Simulation summary

According to r2SCAN meta-GGA, tetragonal CuSrTeF (P4/nmm) (uniaxial [100] strain of -1.2%) has a calculated E$_g$ (direct) of 1.842 eV.
At the r2SCAN meta-GGA level, orthorhombic LiCsTe (Pnma) shows a calculated E$_g$ (direct) of 2.782 eV.
According to DD-RSH-CAM, rhombohedral HgCd$_3$S$_3$Se (R3m) has a calculated E$_g$ (direct) of 1.804 eV.
According to rVV10, Ca2PF (Pmmn) (+2% biaxial strain in the (001) plane) has a calculated E$_g$ (direct) of 1.280 eV.
According to DD-RSH-CAM, monoclinic LuNaAs$_2$O$_7$ (C2) (same cell size and shape as NaScAs$_2$O$_7$) has a calculated E$_g$ (direct) of 8.405 eV.
At the HSE06 hybrid DFT level, TiSiO4 (Cmmm) shows a calculated E$_g$ (direct) of 2.675 eV and a reciprocal of the direction-averaged inverse hole effective mass of 1.724 m₀.
At the HSE06 hybrid DFT level, orthorhombic Al$_4$GaSbAs$_4$ (Imm2) shows a calculated E$_g$ (direct) of 1.488 eV.
According to HSE06+D3(BJ), monoclinic C$_8$H$_4$I$_2$O$_2$ (C2/c) (same cell size and shape as C$_8$H$_4$Br$_2$O$_2$) has a calculated E$_g$ (direct) of 4.420 eV.
According to DFT (PBEsol), a slab cut parallel to the (010) plane of BiNa$_2$Fr (~8 Å thick, indexed on the ordered crystal's axes) has a calculated E$_g$ (direct) of 0.227 eV.
At the DFT-LDA level, orthorhombic Zn$_2$HgMgTe$_4$ (Amm2) shows a calculated E$_g$ (direct) of 0.368 eV.
According to HSE06 hybrid DFT, BaMgSn2Te4 (P2/m) has a calculated E$_g$ (direct) of 0.544 eV and a reciprocal of the direction-averaged inverse hole effective mass of 0.240 m₀.
According to HSE06 hybrid DFT, trigonal magnesium orthotitanate (P$\bar{3}$m1) (+1.5% shear, axes [1$\bar{1}$00] and [0001]) has a calculated E$_g$ (direct) of 6.046 eV.
According to r2SCAN meta-GGA, trigonal PtNiSr$_2$O$_6$ (P$\bar{3}$m1) has a calculated E$_g$ (direct) of 1.228 eV.
At the HSE06 hybrid DFT level, monoclinic HgNa$_2$Br$_3$Cl (Cm) shows a calculated E$_g$ (direct) of 3.599 eV and a reciprocal of the direction-averaged inverse hole effective mass of 1.305 m₀.
According to DFT (PBEsol), trigonal Au$_3$CoC$_6$N$_6$ (P$\bar{3}$1m) (remark: doubtful: two programs disagree under PBEsol) has a calculated E$_g$ (direct) of 2.712 eV.
At the HSE06+D3 level, trigonal Ga$_7$InTe$_2$Se$_6$ (P3m1) ((0001) in-plane biaxial strain of +2.4%) (remark: doubtful: the cell may not be fully relaxed) shows a calculated E$_g$ (direct) of 0.789 eV, an energy relative to the unstrained structure of 9.528 meV/atom and an average in-plane stress (σ$_{xx}$ + σ$_{yy}$)/2 (tensile > 0) of 2.293 GPa.
At the MN12-SX level, GaAlN2 (Pmmn) (-2% biaxial strain in the (100) plane) shows a calculated E$_g$ (direct) of 4.234 eV.
At the r2SCAN meta-GGA level, orthorhombic LuCa$_3$NP$_2$ (Immm) shows a calculated E$_g$ (direct) of 1.014 eV.
According to B3LYP, trigonal Mg$_2$SrAs$_2$ (P$\bar{3}$m1) (uniaxial [0001] strain of +3%) has a calculated E$_g$ (direct) of 2.739 eV.
At the LAK level, hexagonal AgRbTe (P6$_3$/mmc) shows a calculated E$_g$ (direct) of 0.941 eV.
At the HSE06+D3 level, trigonal Al$_2$Zn$_2$Se$_5$ (P$\bar{3}$m1) shows a calculated E$_g$ (direct) of 1.487 eV.
At the WC level, cubic HgMgLiAs (F$\bar{4}$3m) (remark: doubtful: the gap is so narrow that the bands may be crossed or inverted) shows a calculated E$_g$ (direct) of 0.036 eV.
At the DFT (PBEsol) level, cubic ZrAg$_3$NaSe$_4$ (P$\bar{4}$3m) ((111) in-plane biaxial strain of +2%) shows a calculated E$_g$ (direct) of 1.458 eV.
At the HSE06+D3 level, BaIn2O4 (R-3m) (+1.8% shear strain between [1-100] and [11-20]) shows a calculated E$_g$ (direct) of 2.708 eV, an energy relative to the unstrained structure of 0.335 meV/atom and a shear stress component of 0.350 GPa. Measurements on unstrained BaIn2O4 (monoclinic, P21/c) find a band gap of 2.8 eV (powder, diffuse reflectance).
At the optB88-vdW level, ferroelectric LN ((0001) in-plane biaxial strain of +1%) shows a calculated E$_g$ (direct) of 3.655 eV. Experiment gives unstrained LiNbO3 (R3c) a smallest direct gap of 4.0 eV (single crystal, 298 K, direct transition).
According to HSE06 hybrid DFT, a (10-11) film of SrO (about 15 Å thick) has a calculated E$_g$ (direct) of 3.161 eV.
At the DD-r2SCANH level, wurtzite zinc telluride (P6$_3$mc) shows a calculated E$_g$ (direct) of 2.469 eV. As measured, ZnTe (P63mc) has a band gap of 2.3 eV (nanostructure, micro-photoluminescence of single nanowires at room temperature).
According to HSE06 hybrid DFT, orthorhombic HgSrBaAs$_2$ (Cmc2$_1$) (same cell size and shape as BaSrHgP$_2$) has a calculated E$_g$ (direct) of 0.788 eV.
At the HSE06+D3(BJ) level, triclinic C$_{24}$H$_{10}$F$_{24}$N$_{10}$Rh$_2$ (P$\bar{1}$) (under an applied pressure of 0.5 GPa) (remark: doubtful: the cell isn't fully relaxed) shows a calculated E$_g$ (direct) of 4.543 eV.
At the HSE06 hybrid DFT level, the (010) surface of SnSiGe2 (Imm2) (13.6 Å film, hydrogen-capped) shows a calculated E$_g$ (direct) of 0.473 eV.
According to HSE06 hybrid DFT, InWN3 (Pmc21) (+2% biaxial strain in the (001) plane) has a calculated E$_g$ (direct) of 2.056 eV and a median of the optical transition energies of 4.690 eV.
According to HSEsol+SOC, a sheet of SnGeO3 (P21/c) (2 layers) has a calculated E$_g$ (direct) of 3.054 eV and a reciprocal of the direction-averaged inverse hole effective mass of 1.024 m₀.